{"compound": "RhZnGa", "space_group": "C2/m", "method": "r²SCAN", "energy above hull [meV/atom]": 91, "cohesive energy [eV/atom]": 3.70, "states at Fermi level [per eV per atom]": 0.32, "unenhanced Sommerfeld coefficient [mJ/(mol K²)]": 2.28, "density [g/cm³]": 9.47}
{"compound": "triclinic Ba₁₀Y₅Cu₁₅O₃₃ (barium yttrium copper oxide)", "space_group": "P1̄", "method": "r²SCAN", "energy above hull [meV/atom]": 10, "cohesive energy [eV/atom]": 5.15, "states at Fermi level [per eV per atom]": 0.11, "unenhanced Sommerfeld coefficient [mJ/(mol K²)]": 17.0, "density [g/cm³]": 6.24}
{"compound": "Ti8IrAl2", "space_group": "Immm", "method": "r²SCAN", "energy above hull [meV/atom]": 77, "cohesive energy [eV/atom]": 5.06, "states at Fermi level [per eV per atom]": 0.77, "unenhanced Sommerfeld coefficient [mJ/(mol K²)]": 20.0, "density [g/cm³]": 5.64, "formation energy with spin-orbit coupling [eV/atom]": -0.357}
{"compound": "Sr2Ag3ZnAl4", "space_group": "P-4m2", "method": "r²SCAN", "energy above hull [meV/atom]": 50, "cohesive energy [eV/atom]": 3.06, "states at Fermi level [per eV per atom]": 0.43, "unenhanced Sommerfeld coefficient [mJ/(mol K²)]": 10.1, "density [g/cm³]": 5.14}
{"compound": "Mo2Ni6P3", "space_group": "Pmmn", "method": "r²SCAN", "energy above hull [meV/atom]": 0.0, "cohesive energy [eV/atom]": 4.97, "states at Fermi level [per eV per atom]": 0.62, "unenhanced Sommerfeld coefficient [mJ/(mol K²)]": 16.1, "density [g/cm³]": 8.36, "expt.": "Mo2Ni6P3 (orthorhombic): density = 7.63 g/cm³ (directly measured density)"}
{"compound": "La2Pt4GaAs3", "space_group": "P-4m2", "method": "r²SCAN", "energy above hull [meV/atom]": 88, "cohesive energy [eV/atom]": 5.25, "states at Fermi level [per eV per atom]": 0.37, "unenhanced Sommerfeld coefficient [mJ/(mol K²)]": 8.8, "density [g/cm³]": 11.46, "formation energy with spin-orbit coupling [eV/atom]": -1.024}
{"compound": "tetragonal Pd₄Pt₅Zn₄ intermetallic", "space_group": "I4/m", "method": "r²SCAN", "energy above hull [meV/atom]": 19, "cohesive energy [eV/atom]": 4.32, "states at Fermi level [per eV per atom]": 0.46, "unenhanced Sommerfeld coefficient [mJ/(mol K²)]": 14.0, "density [g/cm³]": 14.6, "formation energy with spin-orbit coupling [eV/atom]": -0.402}
{"compound": "rhombohedral RhTi₃Se₆ (rhodium titanium selenide)", "space_group": "R3̄", "method": "r²SCAN", "energy above hull [meV/atom]": 11, "cohesive energy [eV/atom]": 4.63, "states at Fermi level [per eV per atom]": 0.58, "unenhanced Sommerfeld coefficient [mJ/(mol K²)]": 13.6, "density [g/cm³]": 6.03}
{"compound": "orthorhombic ordered In₁.₅Ga₁.₅Sn₄", "space_group": "Immm", "method": "r²SCAN", "energy above hull [meV/atom]": 135, "cohesive energy [eV/atom]": 2.85, "states at Fermi level [per eV per atom]": 0.49, "unenhanced Sommerfeld coefficient [mJ/(mol K²)]": 8.12, "density [g/cm³]": 6.82, "formation energy with spin-orbit coupling [eV/atom]": 0.137}
{"compound": "Ni5Se8", "space_group": "F-43m", "method": "r²SCAN", "energy above hull [meV/atom]": 13, "cohesive energy [eV/atom]": 3.68, "states at Fermi level [per eV per atom]": 0.53, "unenhanced Sommerfeld coefficient [mJ/(mol K²)]": 16.1, "density [g/cm³]": 6.35}
{"compound": "orthorhombic Ba₂GaGeAs", "space_group": "Pmmn", "method": "r2SCAN+rVV10", "energy above hull [meV/atom]": 44, "cohesive energy [eV/atom]": 3.83, "states at Fermi level [per eV per atom]": 0.06, "unenhanced Sommerfeld coefficient [mJ/(mol K²)]": 0.75, "density [g/cm³]": 5.23}
{"compound": "La2RhPtIn4", "space_group": "Amm2", "method": "r²SCAN", "energy above hull [meV/atom]": 16, "cohesive energy [eV/atom]": 4.40, "states at Fermi level [per eV per atom]": 0.55, "unenhanced Sommerfeld coefficient [mJ/(mol K²)]": 10.48, "density [g/cm³]": 9.13, "formation energy with spin-orbit coupling [eV/atom]": -0.823}
{"compound": "rhombohedral Sr₃Y₃MgSe₈ (strontium yttrium magnesium selenide)", "space_group": "R3̄m", "method": "r2SCAN+rVV10", "energy above hull [meV/atom]": 48, "cohesive energy [eV/atom]": 4.95, "states at Fermi level [per eV per atom]": 0.21, "unenhanced Sommerfeld coefficient [mJ/(mol K²)]": 7.5, "density [g/cm³]": 4.74}
{"compound": "monoclinic Ti₂PdCu₃ intermetallic", "space_group": "C2/c", "method": "r²SCAN", "energy above hull [meV/atom]": 79, "cohesive energy [eV/atom]": 4.41, "states at Fermi level [per eV per atom]": 0.84, "unenhanced Sommerfeld coefficient [mJ/(mol K²)]": 11.88, "density [g/cm³]": 7.98}
{"compound": "cubic Cu₂AgSn intermetallic", "space_group": "Fm3̄m", "method": "r²SCAN", "energy above hull [meV/atom]": 100, "cohesive energy [eV/atom]": 3.38, "states at Fermi level [per eV per atom]": 0.21, "unenhanced Sommerfeld coefficient [mJ/(mol K²)]": 2.00, "density [g/cm³]": 9.39, "formation energy with spin-orbit coupling [eV/atom]": 0.102}
{"compound": "tetragonal La₂Ni₃PtSb₄ (lanthanum nickel platinum antimonide)", "space_group": "P4̄m2", "method": "r²SCAN", "energy above hull [meV/atom]": 25, "cohesive energy [eV/atom]": 4.57, "states at Fermi level [per eV per atom]": 0.39, "unenhanced Sommerfeld coefficient [mJ/(mol K²)]": 9.1, "density [g/cm³]": 9.02, "formation energy with spin-orbit coupling [eV/atom]": -0.789}
{"compound": "cubic Sc₁₂Co₆Te (scandium cobalt telluride)", "space_group": "Im3̄", "method": "r²SCAN", "energy above hull [meV/atom]": 53, "cohesive energy [eV/atom]": 4.44, "states at Fermi level [per eV per atom]": 0.58, "unenhanced Sommerfeld coefficient [mJ/(mol K²)]": 25.8, "density [g/cm³]": 4.65, "formation energy with spin-orbit coupling [eV/atom]": -0.281}
{"compound": "orthorhombic ZrTi₅Fe₆ intermetallic", "space_group": "Cmmm", "method": "r²SCAN", "energy above hull [meV/atom]": 58, "cohesive energy [eV/atom]": 4.92, "states at Fermi level [per eV per atom]": 0.19, "unenhanced Sommerfeld coefficient [mJ/(mol K²)]": 5.3, "density [g/cm³]": 6.98}
{"compound": "monoclinic Ag₃TcI₂Cl₆", "space_group": "C2/m", "method": "r2SCAN+rVV10", "energy above hull [meV/atom]": 24, "cohesive energy [eV/atom]": 2.94, "states at Fermi level [per eV per atom]": 0.36, "unenhanced Sommerfeld coefficient [mJ/(mol K²)]": 10.2, "density [g/cm³]": 4.83, "formation energy with spin-orbit coupling [eV/atom]": -0.697}
{"compound": "HfRhZn2", "space_group": "Pmmn", "method": "r²SCAN", "energy above hull [meV/atom]": 46, "cohesive energy [eV/atom]": 4.22, "states at Fermi level [per eV per atom]": 0.35, "unenhanced Sommerfeld coefficient [mJ/(mol K²)]": 3.32, "density [g/cm³]": 11.13, "formation energy with spin-orbit coupling [eV/atom]": -0.535}
{"compound": "monoclinic LaAu₃Ge₂ (lanthanum gold germanide)", "space_group": "C2/m", "method": "r²SCAN", "energy above hull [meV/atom]": 15, "cohesive energy [eV/atom]": 4.19, "states at Fermi level [per eV per atom]": 0.28, "unenhanced Sommerfeld coefficient [mJ/(mol K²)]": 3.96, "density [g/cm³]": 11.65, "formation energy with spin-orbit coupling [eV/atom]": -0.545}
{"compound": "monoclinic Li₄PdNp₃S₈ (lithium palladium neptunium sulfide)", "space_group": "C2/m", "method": "r²SCAN", "energy above hull [meV/atom]": 76, "cohesive energy [eV/atom]": 4.55, "states at Fermi level [per eV per atom]": 0.44, "unenhanced Sommerfeld coefficient [mJ/(mol K²)]": 16.6, "density [g/cm³]": 5.57, "formation energy with spin-orbit coupling [eV/atom]": -1.583}
{"compound": "tetragonal CaGeN", "space_group": "P4/nmm", "method": "r²SCAN", "energy above hull [meV/atom]": 33, "cohesive energy [eV/atom]": 4.36, "states at Fermi level [per eV per atom]": 0.17, "unenhanced Sommerfeld coefficient [mJ/(mol K²)]": 1.20, "density [g/cm³]": 4.42}
{"compound": "LaPt2Ge2", "space_group": "P21/c", "method": "r²SCAN", "energy above hull [meV/atom]": 0.0, "cohesive energy [eV/atom]": 5.66, "states at Fermi level [per eV per atom]": 0.38, "unenhanced Sommerfeld coefficient [mJ/(mol K²)]": 4.45, "density [g/cm³]": 11.48, "formation energy with spin-orbit coupling [eV/atom]": -1.029}
{"compound": "rhombohedral Y₂AuZn₁₆ intermetallic", "space_group": "R3m", "method": "r²SCAN", "energy above hull [meV/atom]": 0.0, "cohesive energy [eV/atom]": 2.16, "states at Fermi level [per eV per atom]": 0.26, "unenhanced Sommerfeld coefficient [mJ/(mol K²)]": 11.6, "density [g/cm³]": 7.95, "formation energy with spin-orbit coupling [eV/atom]": -0.309}
{"compound": "cubic TiNbCo₄ intermetallic", "space_group": "F4̄3m", "method": "r²SCAN", "energy above hull [meV/atom]": 60, "cohesive energy [eV/atom]": 5.12, "states at Fermi level [per eV per atom]": 1.04, "unenhanced Sommerfeld coefficient [mJ/(mol K²)]": 14.64, "density [g/cm³]": 8.23}
{"compound": "orthorhombic CrAlGe (chromium aluminum germanide)", "space_group": "Fdd2", "method": "r²SCAN", "energy above hull [meV/atom]": 108, "cohesive energy [eV/atom]": 3.70, "states at Fermi level [per eV per atom]": 0.39, "unenhanced Sommerfeld coefficient [mJ/(mol K²)]": 2.79, "density [g/cm³]": 5.70}
{"compound": "HfMo2", "space_group": "I4/mmm", "method": "r²SCAN", "energy above hull [meV/atom]": 48, "cohesive energy [eV/atom]": 5.99, "states at Fermi level [per eV per atom]": 0.62, "unenhanced Sommerfeld coefficient [mJ/(mol K²)]": 4.38, "density [g/cm³]": 11.87, "formation energy with spin-orbit coupling [eV/atom]": -0.121, "expt.": "HfMo2 (Fd-3m): formation enthalpy = -19.2 kJ/mol, or -0.06633 eV/atom (powder, high-temperature direct synthesis calorimetry); HfMo2 (phase not stated): density = 11.5 g/cm³ (approximate)"}
{"compound": "monoclinic SrIrCl₆ (strontium iridium chloride)", "space_group": "C2/c", "method": "r2SCAN+rVV10", "energy above hull [meV/atom]": 0.0, "cohesive energy [eV/atom]": 3.70, "states at Fermi level [per eV per atom]": 0.43, "unenhanced Sommerfeld coefficient [mJ/(mol K²)]": 8.08, "density [g/cm³]": 4.21, "formation energy with spin-orbit coupling [eV/atom]": -1.541}
{"compound": "trigonal Fe₄Rh₂Pd₃ intermetallic", "space_group": "P3̄m1", "method": "r²SCAN", "energy above hull [meV/atom]": 77, "cohesive energy [eV/atom]": 4.77, "states at Fermi level [per eV per atom]": 0.73, "unenhanced Sommerfeld coefficient [mJ/(mol K²)]": 15.48, "density [g/cm³]": 9.97}
{"compound": "monoclinic Mg₂Pd₈Al intermetallic", "space_group": "C2/m", "method": "r²SCAN", "energy above hull [meV/atom]": 37, "cohesive energy [eV/atom]": 4.16, "states at Fermi level [per eV per atom]": 0.30, "unenhanced Sommerfeld coefficient [mJ/(mol K²)]": 7.8, "density [g/cm³]": 9.31}
{"compound": "monoclinic Ta₃MoS₈ (tantalum molybdenum sulfide)", "space_group": "Cm", "method": "r2SCAN+rVV10", "energy above hull [meV/atom]": 7, "cohesive energy [eV/atom]": 5.79, "states at Fermi level [per eV per atom]": 0.23, "unenhanced Sommerfeld coefficient [mJ/(mol K²)]": 6.5, "density [g/cm³]": 6.47, "formation energy with spin-orbit coupling [eV/atom]": -1.145}